{"compound": "CrCdCs2Cl6", "space_group": "I4/mmm, tetragonal", "method": "r²SCAN+rVV10", "mean atomic volume [Å^3/atom]": 27}
{"compound": "Tc", "space_group": "P63/mmc, hexagonal", "system": "spin-paired calculation", "method": "r²SCAN", "mean atomic volume [Å^3/atom]": 14}
{"compound": "Ga5Si11As4", "space_group": "Pm, monoclinic", "method": "r²SCAN", "mean atomic volume [Å^3/atom]": 21}
{"compound": "Mg2LaLi", "space_group": "Fm-3m, cubic", "system": "spin-paired calculation", "method": "r²SCAN", "mean atomic volume [Å^3/atom]": 27}
{"compound": "C15 Ir2La", "method": "PBE", "mean atomic volume [Å^3/atom]": 19, "expt.": "volume = 18.92 Å³/atom (diffraction)"}
{"compound": "LiAg", "space_group": "I41/amd, tetragonal", "method": "MACE-MPA-0 (machine-learned potential)", "mean atomic volume [Å^3/atom]": 17, "expt.": "LiAg (Pm-3m): volume = 15.90 Å³/atom (diffraction)"}
{"compound": "Al2AsSb", "space_group": "P-4m2, tetragonal", "system": "ε_[001] = -1.2%, uniaxial", "method": "LDA", "mean atomic volume [Å^3/atom]": 25}
{"compound": "pyrite-type CoPS", "method": "r²SCAN", "mean atomic volume [Å^3/atom]": 13}
{"compound": "shandite-type Pb2Ni3Se2", "method": "PBEsol", "mean atomic volume [Å^3/atom]": 18, "expt.": "volume = 18.59 Å³/atom (diffraction)"}
{"compound": "SnAu2Y", "space_group": "Fm-3m, cubic", "method": "PBEsol", "mean atomic volume [Å^3/atom]": 21}
{"compound": "TaAgOCl4", "space_group": "C2/m, monoclinic", "method": "r²SCAN+rVV10", "mean atomic volume [Å^3/atom]": 22}
{"compound": "PbSiGe2", "space_group": "P-4m2, tetragonal", "method": "PET-OMAD-S (machine-learned potential)", "mean atomic volume [Å^3/atom]": 26}